Computed values

crystal  space group  system  functional  remark  result  measured
cubic ordered Zn₂Ga₀.₅Al₀.₅  No. 216  -  r2SCAN  -  E_form 0.14 eV atom⁻¹  -
rhombohedral CN₂OSr₂  No. 166  F(O)  r2SCAN with HSE06 band edges  further charges may be stable  unpaired electron number in the q = +1 state 0.00; unpaired electron number in the q = 0 state 1  -
Fr3KHg2F9  P-3m1  -  r2SCAN  -  saturation magnetization 0.038 T; spin polarization at the Fermi level -100 %  -
monoclinic barium indate (Ba₂In₂O₅)  No. 15  -  r2SCAN  has imaginary modes  ε∞ 4.34; refractive index 2.08; birefringence Δn 0.092; sub-bandgap reflectance 0.124; high-frequency polarizability α∞ 18.8 Å³ per formula unit; ωLO,max 666 1/cm  -
monoclinic Li₂MgS₄Sn  No. 7  -  HSE06  -  calculated lowest direct bandgap 3.67 eV; calculated band gap with SOC 3.65 eV  -
Li3PrPm2Se6  C2/m  -  r2SCAN  -  effective electron mass in the a direction 0.42 m_0; electron effective mass along b 0.42 m_0; electron effective mass perpendicular to the ab plane 0.50 m_0  -
defect chalcopyrite cadmium indium telluride  -  -  r2SCAN+rVV10 and r2SCAN  -  Froehlich coupling parameter of the electron polaron 0.304; binding energy of the electron polaron 5.8 meV; electron-polaron mass m_pol 0.14 m_0; dimensionless Fröhlich hole–phonon coupling constant 0.560; h⁺ polaron binding energy 11 meV; polaron effective mass mp* (holes) 0.46 m_0  -
RbGaTe2  I4/mcm  -  HSE06  -  calculated E_gap 1.54 eV  -
V2NiPd9  P4/mmm  -  r2SCAN  -  electric field gradient Vzz at V -0.85 ×10²¹ V/m²; electric field gradient asymmetry η at the vanadium nucleus 0.00; magnitude of CQ(V) 1.07 MHz; V NQR frequency ν_NQR (highest line) 0.229 MHz; electric field gradient Vzz at Ni -4.00 ×10²¹ V/m²; electric field gradient asymmetry η at the nickel nucleus 0.00  -
monoclinic MoO₇SZn₂  No. 4  -  Boltzmann equation in r2SCAN  relaxed again to a c axis 7% shorter than its try's  mode-averaged phonon linewidth normalized by frequency at 300 K with the r2SCAN meta-GGA 9.7 %  -
wurtzite cadmium sulphide  No. 186  Cd(S), Δμ at the growth limit of lowest defect ΔHf  r2SCAN+rVV10 with HSE06 band edges  -  E_f(q = +2, EF = E_VBM) -0.72 eV  -
Zr3MoSi2  Fmm2  -  r2SCAN  -  E_form -0.67 eV atom⁻¹  -
orthorhombic Mo₃Ta₃W₂  No. 47  -  MACE-MPA-0 (machine-learned potential)  -  E_form -0.12 eV atom⁻¹  -
rhombohedral AgBa₂Pd₃  No. 166  -  r2SCAN  -  Bader volume averaged over Ba sites 24.0 Å3; Bader volume averaged over Pd sites 21.9 Å3; Bader volume averaged over Ag sites 20.6 Å3  -
tetragonal B₂Hf₂InRu₅  No. 127  -  r2SCAN  -  Hf 5d projected DOS at the Fermi level (states/eV per Hf atom) 0.46; Ru 4d projected DOS at the Fermi level (states/eV per Ru atom) 0.91; In 5s projected DOS at the Fermi level (states/eV per In atom) 0.005; In 5p projected DOS at the Fermi level (states/eV per In atom) 0.18; B 2p projected DOS at the Fermi level (states/eV per B atom) 0.086  -
HfSn4S6Se4  P3m1  +0.75% biaxial strain in the (0001) plane  DSH  -  calculated Eg^dir 1.900 eV  -
monoclinic B₅CdO₁₀Rb₃  No. 14  -  r2SCAN  -  formation energy relative to the convex hull 0.0 meV atom⁻¹; atomisation energy per atom 5.69 eV atom⁻¹; theoretical density 3.38 g cm⁻³  -
Na3BrF2  P-3m1  -  LDA  without LO-TO splitting  highest phonon wavenumber at q = 0 (without LO–TO splitting) 322 1/cm  -
monoclinic Ag₃CoIn₆Ni₂  No. 6  -  SevenNet-0 (machine-learned potential)  -  E_form -0.02 eV atom⁻¹  -
monoclinic Mn₃O₁₀Si₃  No. 15  -  r2SCAN+U  -  total magnetic moment per atom 0.00 μB/atom  -
SrTe(100) (Fm3̄m) covered by Pt₂B(0001) (P6₃/mmc)  -  -  r2SCAN+rVV10  -  shortest interfacial contact distance 2.68 Å; interface dipole (ID) 2.36 eV  -
rhombohedral LaTe₂Tl  No. 166  (0001)-oriented surface  r2SCAN+rVV10  -  surface energy σ 0.30 J/m^2  -
tetragonal Ag₂BInSe₄  No. 82  -  PET-OMat-S (machine-learned potential)  -  mean atomic volume 24.1 A^3/atom  -
hexagonal AgAu₆Mg  No. 187  -  r2SCAN  -  K0 132 GPa  -
orthorhombic NbPPd  No. 62  -  r2SCAN  -  average interband contribution to Im(ε) in the 800–2500 nm range 39  -
tetragonal PtRhW₂  No. 123  -  r2SCAN  -  E_form -0.20 eV atom⁻¹  -
Fe3Pt  Pmmm  -  r2SCAN + spin-orbit coupling  -  platinum orbital moment m_orb for S ∥ a 0.102 Bohr magnetons  -
orthorhombic Ba₄O₁₀Ru₃  No. 64  -  optB86b-vdW  -  Ru spin moment 0.73 Bohr magnetons  ordered moment = 1 μB (for Ru, neutron powder diffraction)
NaNi2AlSe4  I-42m  -  PBEsol  -  K0 55 GPa  -
triclinic C₆H₁₂O₁₂·2H₂O  No. 2  -  r2SCAN+rVV10  -  density of states effective mass for electrons 0.72 m_0; effective DOS Nc (T = 300 K) 1.5e+19 cm⁻³; ΔE to next CB 1.54 eV; effective hole mass 2.0 m_0; DOS effective mass m*_DOS (holes) 2.1 m_0; effective density of states in the valence band at 300 K 7.5e+19 cm⁻³  -
amorphous 55.9HfO₂·32.4ZrO₂·11.7Y₂O₃  -  -  r2SCAN+rVV10  a learned potential made the glass; this method failed its lab check; its conductivities tend to be low  Allen-Feldman thermal conductivity at 600 K 1.02 W/(m K)  -
monoclinic C₃GaNSi₃  No. 6  -  rev-vdW-DF2  -  mean atomic volume 10.7 A^3/atom  -